When RhCr3 (β A15, Pm-3n, Z = 2, long-range order parameter 0.83, X-ray diffractometry) is measured, the cell volume V is 102.1 Å³.

Researchers measured NaYSiO4 (Pna21, 28 atoms per cell, diffraction) and found that its cell volume V is 365 Å³.

Researchers measured EuSnP (tetragonal NbCrN-type, P4/nmm, Z = 2, single crystal, x-ray diffraction) and found that its cell volume V is 159.7 Å³.

When NbBi4ClO8 (Pna21, Z = 4, diffraction) is measured, the cell volume V is 867.9 Å³.

Researchers measured Ba3YbRu2O9 (6H perovskite, P63/mmc, 30 atoms per cell) and found that its cell volume V is 428.9 Å³.

When K2PdF6 (trigonal, P-3m1, 9 atoms per cell) is measured, the cell volume V is 132.1 Å³.

When CaCrO4 (H0_3 type, I41/amd, 24 atoms per cell) is measured, the cell volume V is 334.7 Å³.

Researchers measured SrB4O7 (Pmn21, 24 atoms per cell, diffraction) and found that its cell volume V is 202.2 Å³.

Researchers measured Ba2BiIrO6 (cubic rock-salt-ordered double perovskite, Fm-3m, Z = 4, 500 K) and found that its cell volume V is 618 Å³.

Researchers measured Na4Si23 (Pm-3n, Z = 2, diffraction) and found that its cell volume V is 1060 Å³.

When PoO2 (cubic, Fm-3m, 12 atoms per cell) is measured, the cell volume V is 178.1 Å³.

When YNiGe (Pnma, 12 atoms per cell, Guinier powder X-ray diffraction) is measured, the cell volume V is 211.3 Å³.

Researchers measured CdPHO3 (R-3, hexagonal axes, Z = 18, 293 K, diffraction) and found that its cell volume V is 1324 Å³.

Researchers measured SiO2 (P43212, 36 atoms per cell) and found that its cell volume V is 480.2 Å³.

Researchers measured Ti2Sn (P63/mmc, 6 atoms per cell, diffraction) and found that its cell volume V is 106.9 Å³.

Researchers measured Cu (fcc, Fm-3m, 4 atoms per cell, 298 K) and found that its cell volume V is 46.66 Å³.